First-principles data

With hybrid DFT (HSE06), we obtain for F5Fe3O [Pmn2_1] a sizes of the largest moments within atomic spheres (Fe) of 3.97 μB and a sizes of the largest moments within atomic spheres (O) of 0.28 μB.
With hybrid DFT (HSE06), we obtain for Cd2Cl9MnRb3 [P-3m1] a sizes of the largest moments within atomic spheres (Mn) of 4.47 μB.
With hybrid DFT (HSE06), we obtain for ClCuLaNb2O7 [P4/mmm] a sizes of the largest moments within atomic spheres (Cu) of 0.72 μB.
With hybrid DFT (HSE06), we obtain for Br6MgRbU [P-31c] a sizes of the largest moments within atomic spheres (U) of 2.79 μB.
Calculations on FeH4Mo2NO8 [Pnma] with hybrid DFT (HSE06) yield a sizes of the largest moments within atomic spheres (Fe) of 4.07 μB.
With hybrid DFT (HSE06), we obtain for Cu2CoB2O6 [P21/c] a sizes of the largest moments within atomic spheres (Co) of 2.63 μB, a sizes of the largest moments within atomic spheres (Cu) of 0.75 μB and a sizes of the largest moments within atomic spheres (O) of 0.24 μB.
Calculations on Br6NaScV [P-31c] with hybrid DFT (HSE06) yield a sizes of the largest moments within atomic spheres (V) of 2.58 μB.
With hybrid DFT (HSE06), we obtain for CuMn(PO4)2 [P21/m] a sizes of the largest moments within atomic spheres (Mn) of 3.28 μB and a sizes of the largest moments within atomic spheres (Cu) of 0.10 μB.
Calculations on olivine-type lithium nickel phosphate with hybrid DFT (HSE06) yield a sizes of the largest moments within atomic spheres (Ni) of 1.74 μB. Experiment gives it an ordered moment of 2.2 μB (for Ni, give or take 0.2, at 5 K, by neutron diffraction, on a single crystal).
Calculations on F7K3Y [Cm] with hybrid DFT (HSE06) yield a sizes of the largest moments within atomic spheres (F) of 0.27 μB.